DFT results

When Bi2F9 in R-3 is calculated with r²SCAN+rVV10, the cell volume per atom is 24.8 Å^3/atom. When CsGaS2-mC16 in C2/c (-2.4% biaxial strain in the (001) plane) is calculated with GGA-PBE, the E_strain is 3.547 meV atom⁻¹ and the average in-plane stress (tensile positive) is -0.616 GPa. We ran r²SCAN on Li2MnOS in I2_12_12_1 and found that its current spin polarization P (maximized over direction) is 0.0 %, its largest altermagnetic band splitting is 0.00 eV, its average altermagnetic (AM) splitting of opposite-spin bands is 0.000 eV and its altermagnetic (AM) stabilisation energy ΔE = min(E_non-AM) − min(EAM) is -23.0 meV per magnetic atom. We ran r²SCAN on scheelite-type AsNdO4 and found that its density is 6.16 g/cm3 and its decomposition energy (negative if stable) is -186 meV atom⁻¹. We ran r²SCAN+rVV10 on KP2Rh2 in I4/mmm and found that its frequency of the highest optical mode at q = 0 neglecting LO–TO splitting is 397 1/cm, its minimum optical vibrational frequency is 106 1/cm and its frequency of K vibrating in phase with its periodic images is 112 1/cm. We ran r²SCAN on Cs2H6LiMn in P-3m1 and found that its current spin polarization P (maximized over direction) is 0.0 %, its largest altermagnetic band splitting is 0.00 eV and its average altermagnetic (AM) splitting of opposite-spin bands is 0.000 eV. When 900 °C-grown AlSb + 11% AlAs alloy (anion share 0.7, Mg dopant at 10^18.5 atoms/cm³) is calculated with r²SCAN, the log₁₀ of the valence-band hole concentration in cm⁻³ is 18.45, the acceptor depth is 0.0340 eV and the thermodynamic supersaturation is -0.655 eV. We ran CHGNet 0.3.0 (machine-learned potential) on BiLa2O6Ti in R3 and found that its wavenumber of the lowest-lying optical phonon at the Brillouin zone centre (negative if imaginary) is 83.71 1/cm. When NiP2W in P6_3/mmc is calculated with phonons alone in r²SCAN, at 300 K, the electronic mean free path ℓ at T = 300 K calculated with r²SCAN is 11.8 nm. We ran GGA-PBEsol on YSc2InN4 in Cmmm (remark: doubtful) and found that its static dielectric constant κ is 103.8. We ran PET-OMAD-S (machine-learned potential) on Ta2NbN3 in P-6m2 and found that its elastic tensor component C44 is 184.6 GPa, its Hill-averaged Poisson ratio is 0.238, its longitudinal wave speed cL in a polycrystal is 6.646 km/s, its vt (polycrystal) is 3.896 km/s and its Debye temperature derived from elastic moduli is 584.5 K. When NaFeZr2F11 in C2/m is calculated with r²SCAN+U, the cell volume per atom is 14.4 Å^3/atom. When it is measured, the volume is 14.17 Å³/atom (293 K, diffraction). When FeMnTa in Cmcm is calculated with r²SCAN, the formation energy is -0.07 eV atom⁻¹. When iodargyrite (AgI) is calculated with GGA-PBE, the computed Eg^dir is 1.364 eV. Experimentally, it has a band gap of 2.8 eV (wurtzite, 300 K). We ran GGA-PBEsol on AlBNAs in R3m (-2% uniaxial strain along [0001]) and found that its vt (polycrystal) is 4.919 km/s and its Debye temperature derived from elastic moduli is 705.6 K. When Nd6Ti8O25 in P-1 is calculated with r²SCAN, the optical permittivity ε_opt is 5.38, the wavenumber of the lowest optical phonon at the Γ point is 28 1/cm, the maximum phonon frequency ω_max at Γ (with NAC) is 1036 1/cm and the average frequency ω_avg of the polar lattice vibrations is 174 1/cm. We ran r²SCAN+rVV10 on Al2Te5 in I4/m and found that its formation energy is -0.39 eV atom⁻¹. We ran r²SCAN+rVV10 on Ge2N2Sr3 in P2_1/m and found that its plasma frequency ratio (largest/intermediate) is 6.2. When rock-salt CaO in Fm-3m (-0.8% uniaxial strain along [111]) is calculated with GGA-PBEsol, the average electron effective mass is 0.55 m₀. As measured, unstrained CaO (phase not stated) has an electron mass of 0.5 m_e (700 K, Hall mobility). We ran r²SCAN+rVV10 on the (0001) surface plane of Cl6HgSn in R-3 and found that its E_surf is 0.17 J/m2. When body-centered cubic Li (at 1 GPa) is calculated with r²SCAN, the EPC constant λ is 0.480 and the electronic mean free path ℓ at 300 K is 12.45 nm. Measurements on Li (phase not stated) at ambient pressure find an electron–phonon coupling constant of 0.41 (empirical, from tunnelling, Tc and specific heat). When rock-salt NZr in Fm-3m is calculated with GGA-PBEsol, the elastic tensor component C44 is 123.8 GPa, the Hill-averaged Poisson ratio is 0.253, the longitudinal wave speed cL in a polycrystal is 8.074 km/s, the vt (polycrystal) is 4.641 km/s and the Debye temperature derived from elastic moduli is 673.8 K. In the lab, it shows a C44 of 138 GPa (rock salt), a Poisson's ratio of 0.22 (sound velocity) and a Debye temperature of 515 K (B1, calorimetric, computed per mole of metal atoms only, low-temperature specific heat). When WTi3O8 in C2/m is calculated with SCAN, the mean density of states in a window of roughly ±0.4 eV centred on EF is 0.384 states/eV per atom, the spin polarisation near the Fermi level is 53.12 % and the maximum site-projected spin moment is 1.069 μ_B. We ran vdW-DF-C09 on MoSe4W in P-3m1 and found that its computed Eg^dir is 1.358 eV. Experimentally, MoSe4W (alloy, P63/mmc) has a smallest direct gap of 1.56 eV (optical absorption at room temperature). When hexagonal In2S4Zn in P3m1 is calculated with r²SCAN+rVV10 with independent particles and HSE06's gap, at long wavelengths, the Δn(ω→0) in the IPA is 0.177 and the independent-particle refractive index in the long-wavelength limit is 2.59. As measured, In2S4Zn (R3m) has a refractive index of 2.5 (single crystal, at 480 nm, interference fringes at 10 micrometre wavelength). We ran GGA-PBEsol on a (111) film of Cl6Rb2Sb (about 12 Å thick, with Na for the outermost Rb) and found that its average nearest-neighbor distance ⟨dNN⟩ is 2.654 Å, its thickness excluding van der Waals radii is 8.663 Å and its shortest interatomic distance between a substituted site and the remainder of the film is 2.785 Å. We ran r²SCAN on CuKLa2S3Te in R3m and found that its density is 4.48 g/cm3, its decomposition energy (negative if stable) is 62 meV atom⁻¹ and its E_coh is 4.75 eV atom⁻¹. We ran r²SCAN on C7N in R-3m and found that its density is 2.28 g/cm3, its decomposition energy (negative if stable) is 123 meV atom⁻¹, its E_coh is 7.14 eV atom⁻¹ and its density of states at the Fermi level is 0.06 per eV per atom. When cubic antiperovskite BiCa3N is calculated with r²SCAN, of the electrons alone, at long wavelengths, the n is 3.110 and the birefringence magnitude is 0.000. We ran WC on GePt4Si in C2/m and found that its computed energy band gap is 0.00 eV. When CsFeO2 in Ima2 is calculated with r²SCAN+U, the density is 4.87 g/cm3 and the decomposition energy (negative if stable) is 7 meV atom⁻¹. When BN in F-43m is calculated with rev-vdW-DF2, the cell volume per atom is 5.9 Å^3/atom. When it is measured, the volume is 5.91 Å³/atom (diffraction).